Computed values

| Crystal | Space group | Case | Functional | Remark | Result | lab value |
|---|---|---|---|---|---|---|
| Al0.25In0.75As/Ga0.1875In0.8125As grown on Ga0.1875In0.8125As(001) | - | - | HSE06 + spin-orbit coupling | - | electron barrier from the first layer into the second -0.302 eV; hole barrier from the first layer into the second -0.116 eV; theoretical first layer's gap 0.814 eV; theoretical second layer's gap 0.396 eV | - |
| K3BiTe3 | P213 | - | r²SCAN+rVV10 | - | net magnetic moment 0.0 μB/atom | - |
| CaLa4Si3O13 | P63 | - | r2SCAN meta-GGA | - | electron mass (in the ab plane) 4.7 m_e; electron mass (along c) 5.4 m_e | - |
| YScAg6 | C2/m | - | r2SCAN meta-GGA | - | states at the Fermi level per eV per atom of its element (Y 4d) 0.94; states at the Fermi level per eV per atom of its element (Sc 3d) 1.00; states at the Fermi level per eV per atom of its element (Ag 4d) 0.045 | - |
| CSTiZr | P-6m2 | - | r2SCAN meta-GGA | - | absorption of a small sphere in water (400 to 700 nm) 20 μm²/μm³; absorption of a small sphere in water (700 to 1350 nm) 6.3 μm²/μm³ | - |
| Al2AsSb | Pm | Cd substituting for Al (site 5 of 6), 8.33% Cd | DD-RSH-CAM | - | theoretical gap between filled and empty levels 0.000 eV | - |
| MgO₃Zn₂ | Cc | - | r2SCAN meta-GGA | - | vibrational free energy (50 K) 65 meV/atom; vibrational free energy (100 K) 63 meV/atom; vibrational free energy (200 K) 54 meV/atom; vibrational free energy (298 K) 37 meV/atom; vibrational free energy (600 K) -49 meV/atom; vibrational free energy (1000 K) -220 meV/atom | - |
| KBiZn4O7 | P63mc | - | r2SCAN meta-GGA | - | volume 13 Å³/atom | - |
| Al₅As₅GaSb | P3m1 | - | r2SCAN meta-GGA | without LO-TO splitting | highest zone-center phonon frequency 388 cm-1 | - |
| OSr | P6₃mc | - | r2SCAN meta-GGA | - | volume 22 Å³/atom | OSr (Fm-3m): volume = 17.19 Å³/atom (298 K, diffraction) |
| BiGeO₆Sb | P312 | - | HSE06 hybrid DFT | - | electronic permittivity 4.42; refractive index 2.10; birefringence 0.004; reflectance below the gap 0.126; electronic polarisability 14.6 Å³ per formula unit | - |
| Sc2Se2S | C2/m | - | TASK | - | theoretical band gap 1.5 eV | - |